DFT results

DFT-r2SCAN gives ordered CaHf₀.₅Zr₀.₅N₂ (P2/m, No. 10) an isochoric heat capacity CV at T = 50 K of 9.2 J/(mol K), an isochoric heat capacity CV at T = 100 K of 30.4 J/(mol K), an isochoric heat capacity CV at T = 200 K of 62.8 J/(mol K), an isochoric heat capacity CV at T = 298 K of 78.8 J/(mol K), an isochoric heat capacity CV at T = 600 K of 93.6 J/(mol K) and an isochoric heat capacity CV at T = 1000 K of 97.6 J/(mol K).
r2SCAN+U+rVV10 predicts that Mn(H₂PO₄)₂·2H₂O (P2₁/c, No. 14) has an isochoric heat capacity CV at T = 50 K of 48 J/(mol K), an isochoric heat capacity CV at T = 100 K of 109 J/(mol K), an isochoric heat capacity CV at T = 200 K of 193 J/(mol K), an isochoric heat capacity CV at T = 298 K of 258 J/(mol K), an isochoric heat capacity CV at T = 600 K of 372 J/(mol K) and an isochoric heat capacity CV at T = 1000 K of 435 J/(mol K).
Experimentally, AgI (F-43m) has a heat capacity of 54.4 J/(mol K) (zincblende, 300 K). r2SCAN+rVV10 gives AgI (F4̄3m, No. 216) an isochoric heat capacity CV at T = 50 K of 32.6 J/(mol K), an isochoric heat capacity CV at T = 100 K of 44.0 J/(mol K), an isochoric heat capacity CV at T = 200 K of 48.2 J/(mol K), an isochoric heat capacity CV at T = 298 K of 49.2 J/(mol K), an isochoric heat capacity CV at T = 600 K of 49.8 J/(mol K) and an isochoric heat capacity CV at T = 1000 K of 49.8 J/(mol K).
DFT-r2SCAN predicts that Rb₂PtH₄ (P4₂/mnm, No. 136) has an isochoric heat capacity CV at T = 50 K of 55.3 J/(mol K), an isochoric heat capacity CV at T = 100 K of 71.4 J/(mol K), an isochoric heat capacity CV at T = 200 K of 88.9 J/(mol K), an isochoric heat capacity CV at T = 298 K of 104.3 J/(mol K), an isochoric heat capacity CV at T = 600 K of 135.1 J/(mol K) and an isochoric heat capacity CV at T = 1000 K of 154.7 J/(mol K).
In experiments on RuIn3 (P42/mnm), the heat capacity is 100 J/(mol K) (single crystal, 300 K, specific heat). DFT-r2SCAN gives RuIn₃ (P4₂/mnm, No. 136) an isochoric heat capacity CV at T = 50 K of 40.8 J/(mol K), an isochoric heat capacity CV at T = 100 K of 73.2 J/(mol K), an isochoric heat capacity CV at T = 200 K of 91.6 J/(mol K), an isochoric heat capacity CV at T = 298 K of 96.0 J/(mol K), an isochoric heat capacity CV at T = 600 K of 98.8 J/(mol K) and an isochoric heat capacity CV at T = 1000 K of 99.6 J/(mol K).
In the lab, MgO (periclase, Fm-3m) shows a heat capacity of 37.2 J/(mol K) (298 K). DFT-r2SCAN gives MgO (P6₃mc, No. 186) an isochoric heat capacity CV at T = 50 K of 2.2 J/(mol K), an isochoric heat capacity CV at T = 100 K of 9.8 J/(mol K), an isochoric heat capacity CV at T = 200 K of 26.2 J/(mol K), an isochoric heat capacity CV at T = 298 K of 36.0 J/(mol K), an isochoric heat capacity CV at T = 600 K of 45.6 J/(mol K) and an isochoric heat capacity CV at T = 1000 K of 48.2 J/(mol K).
r2SCAN+rVV10 predicts that CuIn4AlSe8 (P-42m) has an isochoric heat capacity CV at T = 50 K of 136 J/(mol K), an isochoric heat capacity CV at T = 100 K of 239 J/(mol K), an isochoric heat capacity CV at T = 200 K of 311 J/(mol K), an isochoric heat capacity CV at T = 298 K of 330 J/(mol K), an isochoric heat capacity CV at T = 600 K of 344 J/(mol K) and an isochoric heat capacity CV at T = 1000 K of 347 J/(mol K).
r2SCAN+U predicts that GaCrTeO₆ (P4₂nm, No. 102) has an isochoric heat capacity CV at T = 50 K of 11.7 J/(mol K), an isochoric heat capacity CV at T = 100 K of 49.5 J/(mol K), an isochoric heat capacity CV at T = 200 K of 117.0 J/(mol K), an isochoric heat capacity CV at T = 298 K of 158.4 J/(mol K), an isochoric heat capacity CV at T = 600 K of 203.4 J/(mol K) and an isochoric heat capacity CV at T = 1000 K of 216.0 J/(mol K).
DFT-r2SCAN gives LaAgMo2O8 (I-4) an isochoric heat capacity CV at T = 50 K of 60 J/(mol K), an isochoric heat capacity CV at T = 100 K of 125 J/(mol K), an isochoric heat capacity CV at T = 200 K of 194 J/(mol K), an isochoric heat capacity CV at T = 298 K of 230 J/(mol K), an isochoric heat capacity CV at T = 600 K of 275 J/(mol K) and an isochoric heat capacity CV at T = 1000 K of 290 J/(mol K).
In the lab, ZnCO3 (R-3c) shows a heat capacity of 79.71 J/(mol K) (smithsonite, 298 K). DFT-r2SCAN gives smithsonite (ZnCO₃) an isochoric heat capacity CV at T = 50 K of 10.0 J/(mol K), an isochoric heat capacity CV at T = 100 K of 34.0 J/(mol K), an isochoric heat capacity CV at T = 200 K of 62.0 J/(mol K), an isochoric heat capacity CV at T = 298 K of 77.5 J/(mol K), an isochoric heat capacity CV at T = 600 K of 103.0 J/(mol K) and an isochoric heat capacity CV at T = 1000 K of 115.0 J/(mol K).
r2SCAN+rVV10 predicts that CsBi₂CuS₄ (Cmc2₁, No. 36) has an isochoric heat capacity CV at T = 50 K of 87.2 J/(mol K), an isochoric heat capacity CV at T = 100 K of 142.4 J/(mol K), an isochoric heat capacity CV at T = 200 K of 180.0 J/(mol K), an isochoric heat capacity CV at T = 298 K of 190.4 J/(mol K), an isochoric heat capacity CV at T = 600 K of 196.8 J/(mol K) and an isochoric heat capacity CV at T = 1000 K of 198.4 J/(mol K).
r2SCAN+rVV10 predicts that CsGdSiS4 (P212121) has an isochoric heat capacity CV at T = 50 K of 52.5 J/(mol K), an isochoric heat capacity CV at T = 100 K of 96.6 J/(mol K), an isochoric heat capacity CV at T = 200 K of 137.9 J/(mol K), an isochoric heat capacity CV at T = 298 K of 154.7 J/(mol K), an isochoric heat capacity CV at T = 600 K of 168.7 J/(mol K) and an isochoric heat capacity CV at T = 1000 K of 172.2 J/(mol K).
DFT-r2SCAN predicts that Nd2SnS5 (Pbam) has an isochoric heat capacity CV at T = 50 K of 49.6 J/(mol K), an isochoric heat capacity CV at T = 100 K of 113.6 J/(mol K), an isochoric heat capacity CV at T = 200 K of 168.8 J/(mol K), an isochoric heat capacity CV at T = 298 K of 184.0 J/(mol K), an isochoric heat capacity CV at T = 600 K of 195.2 J/(mol K) and an isochoric heat capacity CV at T = 1000 K of 198.4 J/(mol K).
DFT-r2SCAN gives Hf₆Pd₇Al₁₆ (Fm3̄m, No. 225) an isochoric heat capacity CV at T = 50 K of 154 J/(mol K), an isochoric heat capacity CV at T = 100 K of 371 J/(mol K), an isochoric heat capacity CV at T = 200 K of 583 J/(mol K), an isochoric heat capacity CV at T = 298 K of 652 J/(mol K), an isochoric heat capacity CV at T = 600 K of 705 J/(mol K) and an isochoric heat capacity CV at T = 1000 K of 716 J/(mol K).
DFT-r2SCAN predicts that Cs2HAsO4·2H2O (P21/c) has an isochoric heat capacity CV at T = 50 K of 77 J/(mol K), an isochoric heat capacity CV at T = 100 K of 125 J/(mol K), an isochoric heat capacity CV at T = 200 K of 175 J/(mol K), an isochoric heat capacity CV at T = 298 K of 209 J/(mol K), an isochoric heat capacity CV at T = 600 K of 266 J/(mol K) and an isochoric heat capacity CV at T = 1000 K of 298 J/(mol K).
r2SCAN+U gives FeRuO₄ (P2₁/c, No. 14) an isochoric heat capacity CV at T = 50 K of 10.2 J/(mol K), an isochoric heat capacity CV at T = 100 K of 38.4 J/(mol K), an isochoric heat capacity CV at T = 200 K of 85.8 J/(mol K), an isochoric heat capacity CV at T = 298 K of 111.6 J/(mol K), an isochoric heat capacity CV at T = 600 K of 138.0 J/(mol K) and an isochoric heat capacity CV at T = 1000 K of 145.2 J/(mol K).